Simulation summary

- Fm-3m LaTe(100) on I41/amd HfSiO4(110): r²SCAN+rVV10 (remark: this method failed a lab check: work of separation) work of separation 0.67 J/m²
- ZnAl4O7 in C2/c, holes: HSE06 + SOC (remark: The holes are so heavy that they may hop rather than move in bands, which the calculation assumes) highest power factor over relaxation time (600 K) 9.9 ×10¹⁰ W/(m K² s), highest power factor over relaxation time (900 K) 9.8 ×10¹⁰ W/(m K² s)
- LaAgMgIn4 in P4/mmm: DFT (r2SCAN) lowest optical phonon at the zone centre (negative if imaginary) 57.20 cm⁻¹
- quartz (silica) in P3_221, K–Hf complex (K_i–Hf_Si): hybrid DFT (HSE06) binding energy (positive if they attract) (Fermi level at the valence band's top) 0.27 eV, binding energy (positive if they attract) (Fermi level at mid-gap) 0.26 eV
- CaSnV2O8 in C2/m, p-type conduction: HSE06 + SOC highest power factor over relaxation time (300 K) 8.4 ×10¹⁰ W/(m K² s), highest power factor over relaxation time (600 K) 23 ×10¹⁰ W/(m K² s), highest power factor over relaxation time (900 K) 33 ×10¹⁰ W/(m K² s)
- V2MoO8(010) with a rhombohedral Al2O3(0001) overlayer: r²SCAN+rVV10 work of separation 1.04 J/m², shortest distance across 1.82 Å, interface dipole -0.62 eV
- chromite (FeCr2O4): vdW-DF2 bulk modulus 157 GPa [expt.: bulk modulus = 184.8 GPa (normal spinel, literature compression study)]
- MgTe in P42/mnm: optB88-vdW calculated smallest direct gap 2.080 eV [expt.: MgTe (F-43m): band gap = 3.67 eV (2 K)]
- Ho2ZnS4 in Pnma: DFT (r2SCAN) highest phonon frequency 371 cm-1, mean phonon frequency 187 cm-1, Debye temperature of the mean phonon frequency 359 K, widest phonon gap 12 cm-1, zero point energy 34.8 meV/atom, isochoric specific heat at 298 K 0.307 J/(g K)
- TaRhCu4 in F-43m: optB86b-vdW calculated band gap 0.0 eV
- Y2PdZn3Al4 in P-4m2: DFT (r2SCAN) permittivity at 633 nm (ε1) -0.11, permittivity at 633 nm (ε2) 19
- Al0.933V0.067Sb in F-43m, disordered solid solution: r²SCAN+rVV10 mean sizes of spin moments in atomic spheres (V) 2.08 μB
- 4H-barium rhodate: DFT (r2SCAN) interband ε2 (0.5 eV) 10, interband ε2 (0.75 eV) 5.4, interband ε2 (1 eV) 2.8, interband ε2 (1.25 eV) 1.7, interband ε2 (1.5 eV) 1.9, interband ε2 (2 eV) 2.5
- kyawthuite (bismuth antimonate) in C2/c, substitutional Sn impurity at the Bi site (SnBi), under the most favorable growth conditions for the defect: r²SCAN with HSE06 band edges formation energy with Fermi level at valence band top (charge +1) 0.17 eV, formation energy with Fermi level at valence band top (charge 0) 1.81 eV, formation energy with Fermi level at valence band top (charge -1) 4.21 eV
- Au(111) on MoB(110) (α-MoB structure): r²SCAN+rVV10 work of separation 2.77 J/m², spacing 1.85 Å
- MnTa2Se2S4 in Cc: r²SCAN+rVV10 density 6.52 g/cm³
- C8H16HgN6S2 in C2/c: r²SCAN+rVV10 energy above hull 192 meV/atom, cohesive energy 4.15 eV/atom, density 2.11 g/cm³, formation energy with spin-orbit coupling -0.073 eV/atom
- Ca2LaCu2GaO7 in Ima2: r²SCAN+U net magnetic moment 0.0 μB per atom
- potassium nitrite (001) in P2_1/c, 6.7 Å slab: hybrid DFT (HSE06) calculated smallest direct gap 4.798 eV
- K2CoSe2 in Ibam: r²SCAN+rVV10 electron density of states mass 19 m_e, effective density of conduction states at 300 K 2e+21 per cm³, distance to the next conduction band of its spin 0.01 eV, hole mass 3.2 m_e, hole density of states mass 7.4 m_e, effective density of valence states at 300 K 5.1e+20 per cm³
- YN(100) with a NaCl(100) overlayer: r²SCAN+rVV10 work of separation 0.324 J/m², shortest distance across 2.76 Å, interface dipole 0.0251 eV
- film of MgCu2 on AlGaN2(10-10): r²SCAN with HSE06 band edges (remark: this method failed its lab check) electron barrier 2.55 eV, hole barrier 1.63 eV
- SrFe2Sn2 in Pmmn: DFT (r2SCAN) largest spin moment within a sphere 2.99 μB
- ZrPdAu4 in C2/m: DFT (r2SCAN) states at Fermi level with spin-orbit coupling 0.32 per eV per atom